Task: estimate the DFT (r2SCAN) result for MgCdO₂ (R-3m) (biaxial ε_∥ = +1%, (0001) plane).
Answer: a-axis lattice constant 3.172 Å, lattice parameter c 15.65 Å, D_calc 6.166 g/cm^3, mean distance to the closest neighbouring atom 2.203 Å, shortest O nearest-neighbour distance 2.154 Å and first-shell O bond distance (max.) 2.350 Å

Q: What does DFT (r2SCAN) give for indium replacing silver (site 3 of 3) in Ag₃Cu₃Al (R3m) (1/12 substitution)?
A: The a-axis lattice constant is 2.791 Å, the lattice parameter c is 45.91 Å, the average distance from the impurity site to the 12 nearest atoms is 2.784 Å and the change in average atomic volume is 0.955 %.

Q: What does DFT (r2SCAN) give for Sr₃Ca₂Al₅Sn (P-6m2)?
A: The a-axis lattice constant is 5.743 Å and the lattice parameter c is 10.65 Å.

Experimentally, SrS2 (I4/mcm) has a = 6.095, c = 7.616 Å (cell quoted from ICSD entry 642).
Q: What does DFT (r2SCAN) give for strontium disulfide (SrS₂) (I4/mcm)?
A: The a-axis lattice constant is 6.127 Å, the lattice parameter c is 7.681 Å, the D_calc is 3.495 g/cm^3 and the mean distance to the closest neighbouring atom is 2.441 Å.